Formula & Space group & Theory & Result & measured \\
\hline
AgCuBr$_{6}$ & P-1 & r2SCAN+rVV10 shifted to the HSE06 gap & principal refractive index at 589 nm (24° from b) 0.76; n (λ = 589 nm, E at 51° to c) 1.97; n (λ = 589 nm, E at 37° to a) 2.59 & - \\
Cd$_{2}$PbSb$_{2}$ & P-3m1 & r2SCAN+rVV10 shifted to the HSE06 gap & ordinary-ray index of refraction at a wavelength of 589 nm 4.94; index of refraction along c at a wavelength of 589 nm 7.18 & - \\
C24H20FeN10O2 & P-1 & r2SCAN+rVV10 shifted to the HSE06 gap & n (λ = 589 nm, E at 44° to c) 1.90; n (λ = 589 nm, E at 44° to a) 1.53; principal refractive index at 589 nm (51° from b) 2.03 & - \\
Li$_{2}$H$_{2}$Te & Immm & r2SCAN shifted to the HSE06 gap & real part of the refractive index for E ∥ a at 589 nm 2.35; RI at 589 nm (along b) 2.34; index of refraction along c at a wavelength of 589 nm 2.24 & - \\
C$_{26}$H$_{28}$N$_{6}$ & P-1 & r2SCAN+rVV10 shifted to the HSE06 gap & n (λ = 589 nm, E at 11° to c) 1.61; refractive index at 589 nm nearly normal to the ac plane 1.80; n (λ = 589 nm, E at 10° to a) 1.83 & - \\
tetragonal BiOBr & P4/nmm & r2SCAN+rVV10 shifted to the HSE06 gap & ordinary-ray index of refraction at a wavelength of 589 nm 2.63; index of refraction along c at a wavelength of 589 nm 2.40 & BiOBr (layered BiOBr, P4/nmm): refractive index 2.2 (nanostructure, at 1550 nm, in the basal plane, spectral ellipsometry) \\
CaDyCuTe$_{3}$ & P2$_{1}$/m & r2SCAN+rVV10 shifted to the HSE06 gap & n (λ = 589 nm, E at 28° to c) 3.13; n (λ = 589 nm, E at 41° to a) 3.41; RI at 589 nm (along b) 3.47 & - \\
argyrodite-type Ag$_{8}$TiS$_{6}$ & - & r2SCAN shifted to the HSE06 gap & real part of the refractive index for E ∥ a at 589 nm 3.33; RI at 589 nm (along b) 3.45; index of refraction along c at a wavelength of 589 nm 3.33 & - \\
AgCuCdSiS$_{4}$ & I-4 & r2SCAN shifted to the HSE06 gap & ordinary-ray index of refraction at a wavelength of 589 nm 2.66; index of refraction along c at a wavelength of 589 nm 2.62 & - \\
HgSnF$_{6}$ & R-3 & r2SCAN shifted to the HSE06 gap & ordinary-ray index of refraction at a wavelength of 589 nm 1.55; index of refraction along c at a wavelength of 589 nm 1.56 & - \\
C$_{5}$H$_{5}$AlBr$_{3}$N & P2$_{1}$/c & r2SCAN+rVV10 shifted to the HSE06 gap & n (λ = 589 nm, E at 14° to c) 1.64; RI at 589 nm (along b) 1.78; n (λ = 589 nm, E at 41° to a) 1.83 & - \\
N & R-3c & r2SCAN+rVV10 shifted to the HSE06 gap & ordinary-ray index of refraction at a wavelength of 589 nm 1.34; index of refraction along c at a wavelength of 589 nm 1.40 & N2 (solid): refractive index 1.22 (at 488 nm, 60 K), refractive index 1.22 (4 K) \\
(NH$_{4}$)$_{2}$CrO$_{4}$ & C2/m & r2SCAN+rVV10 shifted to the HSE06 gap & n (λ = 589 nm, E at 15° to c) 1.87; RI at 589 nm (along b) 1.88; n (λ = 589 nm, E at 10° to a) 1.89 & refractive index 1.756 (at 589 nm, middle principal value) \\
Rb2LiVI6 & C2/m & r2SCAN+U+rVV10 shifted to the HSE06 gap & n (λ = 589 nm, E at 15° to a) 2.38; n (λ = 589 nm, E at 21° to c) 2.40; RI at 589 nm (along b) 2.49 & - \\
CoMn(PO$_{4}$)$_{2}$ & P1 & r2SCAN+U shifted to the HSE06 gap & n (λ = 589 nm, E at 35° to c) 2.09; n (λ = 589 nm, E at 34° to a) 2.19; refractive index at 589 nm normal to the ac plane 2.21 & - \\
chenite (Pb$_{4}$Cu(SO$_{4}$)$_{2}$(OH)$_{6}$) & - & r2SCAN shifted to the HSE06 gap & n (λ = 589 nm, E at 38° to c) 1.81; principal refractive index at 589 nm (46° from b) 1.83; n (λ = 589 nm, E at 26° to a) 1.84 & - \\
Na3Sr2NbSe6 & C2/m & r2SCAN+rVV10 shifted to the HSE06 gap & n (λ = 589 nm, E at 12° to c) 2.91; RI at 589 nm (along b) 3.35; n (λ = 589 nm, E at 33° to a) 3.40 & - \\
CaAl$_{2}$Si$_{2}$O$_{8}$ & P2$_{1}$ & r2SCAN shifted to the HSE06 gap & real part of the refractive index for E ∥ a at 589 nm 1.55; RI at 589 nm (along b) 1.57; index of refraction along c at a wavelength of 589 nm 1.57 & refractive index 1.581 (svyatoslavite, at 589 nm, greatest principal value) \\
Cd(SO2)2(AsF6)2 & Fdd2 & r2SCAN shifted to the HSE06 gap & real part of the refractive index for E ∥ a at 589 nm 1.55; RI at 589 nm (along b) 1.59; index of refraction along c at a wavelength of 589 nm 1.53 & - \\
AcIBrF & R3m & r2SCAN shifted to the HSE06 gap + SOC & ordinary-ray index of refraction at a wavelength of 589 nm 1.96; index of refraction along c at a wavelength of 589 nm 1.99 & - \\
SrCa$_{4}$P$_{8}$ & C2/m & r2SCAN shifted to the HSE06 gap & n(589 nm) nearly ⊥ ab 3.21; n (λ = 589 nm, E at 3° to a) 3.39; RI at 589 nm (along b) 3.50 & - \\
Sr$_{2}$PtO$_{3}$ & Immm & r2SCAN shifted to the HSE06 gap & real part of the refractive index for E ∥ a at 589 nm 2.22; RI at 589 nm (along b) 2.24; index of refraction along c at a wavelength of 589 nm 2.24 & - \\
Na$_{2}$PbGeBr$_{6}$ & R3 & r2SCAN+rVV10 shifted to the HSE06 gap & ordinary-ray index of refraction at a wavelength of 589 nm 2.25; index of refraction along c at a wavelength of 589 nm 2.26 & - \\
perovskite SrHfS3 & Pnma & r2SCAN shifted to the HSE06 gap & real part of the refractive index for E ∥ a at 589 nm 2.68; RI at 589 nm (along b) 2.89; index of refraction along c at a wavelength of 589 nm 2.70 & - \\
C$_{10}$H$_{13}$NO$_{4}$ & P-1 & r2SCAN+rVV10 shifted to the HSE06 gap & principal refractive index at 589 nm (46° from b) 1.54; n (λ = 589 nm, E at 35° to c) 1.66; n (λ = 589 nm, E at 40° to a) 1.88 & - \\
C3H5F5O2S & P21/c & r2SCAN+rVV10 shifted to the HSE06 gap & n (λ = 589 nm, E at 56° to a) 1.48; RI at 589 nm (along b) 1.55; n (λ = 589 nm, E at 32° to c) 1.56 & - \\
Rb$_{2}$AlBr$_{5}$ & I4mm & r2SCAN+rVV10 shifted to the HSE06 gap & ordinary-ray index of refraction at a wavelength of 589 nm 1.75; index of refraction along c at a wavelength of 589 nm 1.71 & - \\
PaP2S6 & P42/m & r2SCAN+rVV10 shifted to the HSE06 gap & ordinary-ray index of refraction at a wavelength of 589 nm 2.31; index of refraction along c at a wavelength of 589 nm 2.46 & - \\
FeInO$_{3}$ & Pnma & r2SCAN+U shifted to the HSE06 gap & real part of the refractive index for E ∥ a at 589 nm 2.37; RI at 589 nm (along b) 2.32; index of refraction along c at a wavelength of 589 nm 2.35 & - \\
C$_{17}$H$_{15}$NO$_{2}$S & P-1 & r2SCAN+rVV10 shifted to the HSE06 gap & principal refractive index at 589 nm (14° from b) 1.71; n (λ = 589 nm, E at 19° to c) 1.91; n (λ = 589 nm, E at 18° to a) 1.93 & - \\
trigonal CsUNb₂O₈ & #164 & r2SCAN+U shifted to the HSE06 gap & ordinary-ray index of refraction at a wavelength of 589 nm 1.80; index of refraction along c at a wavelength of 589 nm 1.86 & - \\
BiGaAl$_{2}$Se$_{6}$ & C2/c & r2SCAN+rVV10 shifted to the HSE06 gap & refractive index nearly perpendicular to (100) at a wavelength of 589 nm 2.75; RI at 589 nm (along b) 2.85; n (λ = 589 nm, E at 7° to c) 2.99 & - \\